DFT results

GFN1-xTB (tight binding) predicts that GeSi8C [R3m] (-1.5% uniaxial strain along [11-20]) (remark: doubtful: this method may have relaxed the cell to another structure than the given one) has a volume of 20 Å³/atom.

r²SCAN+rVV10 gives LiTa3O8 [C2/c] a volume of 11 Å³/atom. In experiments on it, the volume is 11.41 Å³/atom (diffraction).

PET-OMat-S (machine-learned potential) gives PbSnZnTe3 [Imm2] a volume of 31 Å³/atom.

PBEsol predicts that BiTlSeTe [P-6m2] has a volume of 31 Å³/atom.

PET-MAD-S 1.6 (machine-learned potential) predicts that Cd2GeTe4 [I-4] has a volume of 34 Å³/atom.

AM05 predicts that WAl [Fd-3m] has a volume of 15 Å³/atom.

r²SCAN+rVV10 gives MgSiS3 [P2_1/m] a volume of 21 Å³/atom.

r²SCAN predicts that Co2N [Pbcn] has a volume of 9 Å³/atom. Experiment gives Co2N (Pnnm) a volume of 9.52 Å³/atom (diffraction).

LDA gives SrSn2S3 [C2/m] a volume of 25 Å³/atom.

r²SCAN gives LaY5S6 [C2/m] a volume of 22 Å³/atom.

r²SCAN predicts that La6Ag5Sn [Immm] has a volume of 28 Å³/atom.

vdW-DF2 predicts that Zr3NiO [Cmcm] ((001)-plane biaxial strain: +1%) has a volume of 17 Å³/atom.